Simulation summary

Formula & Symmetry & Case & lab value & Theory & Mean atomic volume [A^3/atom] \\
\hline
intermetallic ScZr$_3$In & Cmcm, orthorhombic & - & - & r2SCAN meta-GGA & 23 \\
GaAl$_2$Sb$_3$ (gallium aluminum antimonide) & Imm2, orthorhombic & - & - & r2SCAN+SOC & 29 \\
ZrIrBi & F-43m & - & - & r2SCAN+D3(BJ)+SOC & 22 \\
YSc$_2$CuAl$_3$Ge$_2$ & Amm2, orthorhombic & - & - & MACE-MPA-0 (machine-learned potential) & 18 \\
Zr$_2$FeRu$_5$B$_2$ (zirconium iron ruthenium boride) & P4/mbm, tetragonal & - & - & r2SCAN meta-GGA & 13 \\
Be11GeSe12 & P-31m & - & - & r2SCAN meta-GGA & 20 \\
Zr$_3$SiO$_8$ & I$\bar{4}$2m, tetragonal & - & - & r2SCAN meta-GGA & 11 \\
intermetallic VRu$_3$Ir$_2$ & P1, triclinic & - & - & r2SCAN meta-GGA & 14 \\
intermetallic Ca$_5$Mg$_2$Zn & Pbam, orthorhombic & - & - & r2SCAN meta-GGA & 32 \\
intermetallic V$_2$RhIr & Amm2, orthorhombic & - & - & r2SCAN meta-GGA & 14 \\
Y$_4$BiSe$_3$ (yttrium bismuth selenide) & Cmmm, orthorhombic & - & - & r2SCAN+rVV10 & 25 \\
C14H14N4O6 & P-1 & at 2 GPa & C14H14N4O6 (P-1) at ambient pressure: volume = 9.09 Å³/atom (100 K, diffraction) & PET-OMat-S+D3(BJ) (machine-learned potential) & 8 \\
Mg$_2$Ge$_2$PSb$_3$ & C2, monoclinic & - & - & DFT (PBEsol) & 28 \\
Rb2PbCd2Se4 & C2/m & at 4 GPa & - & DFT (PBEsol) & 27 \\
SrBi$_2$Te$_4$ (strontium bismuth telluride) & R$\bar{3}$m, rhombohedral & - & - & r2SCAN+rVV10 & 36 \\
TlCa$_2$MnCl$_8$ (thallium calcium manganese chloride) & P2/m, monoclinic & - & - & r2SCAN+U+rVV10 & 26 \\
ZnCN2 & R-3m & - & ZnCN2 (I-42d): volume = 13.16 Å³/atom (293 K, diffraction) & PET-OMat-S (machine-learned potential) & 11 \\
Mg3GeO & Pm-3m & - & - & B3PW91 & 15 \\
rhombohedral Sb & R-3m & - & volume = 29.96 Å³/atom (4 K, diffraction) & r2SCAN+D4 & 31 \\
CoSb$_3$C$_8$N$_8$H$_{20}$F$_{24}$ & P1, triclinic & - & - & r2SCAN+rVV10 & 10 \\
C14H14Cl2N2OZn & P-1 & - & volume = 11.29 Å³/atom (293 K, diffraction) & HSE06+D3 & 11 \\
Na$_3$AgSn$_2$O$_6$ (sodium silver tin oxide) & C2/m, monoclinic & - & - & r2SCANh & 12 \\
FeZrF6 & Immm & - & - & r2SCAN+U & 17 \\
ZnBe$_4$Te$_5$ (zinc beryllium telluride) & R3m, rhombohedral & - & - & r2SCAN meta-GGA & 24 \\